Simulation summary

compound & symmetry & experimental value & method & remark & result \\
\hline
rhombohedral LiGe3SbTe5 & R3m & - & r2SCAN+rVV10 & - & ρ 5.98 g/cm3; E_hull (compound itself excluded from the hull) 33 meV per atom; E_coh 3.13 eV atom⁻¹ \\
LuMgIn2 & P4/mmm & - & GGA-PBEsol & - & net magnetic moment μ 0.00 Bohr magnetons per atom \\
tetragonal LiMgBN2 & I-4m2 & - & r²SCAN & without LO-TO splitting & top zone-centre optical mode 1732 1/cm \\
Na2BrCl & P4/mmm & - & TPSS & - & ΔE_mix vs. Fm-3m NaCl and Fm-3m NaBr 11.03 meV per atom \\
HgTe & F-43m & volume = 33.85 Å³/atom (diffraction) & MS2 & - & cell volume per atom 34.3 A^3/atom \\
rhombohedral Ca2Al3Si & R-3m & - & r2SCAN, from the optical spectrum & - & plasma frequency of the Drude term 4.97 eV \\
RbAgPd2F6 & R32 & - & r²SCAN & - & net magnetic moment μ 0.00 Bohr magnetons per atom \\
tetragonal CaPb2F6 & I4/mmm & - & r²SCAN & - & ρ 6.56 g/cm3; E_hull (compound itself excluded from the hull) 20 meV per atom; E_coh 4.54 eV atom⁻¹ \\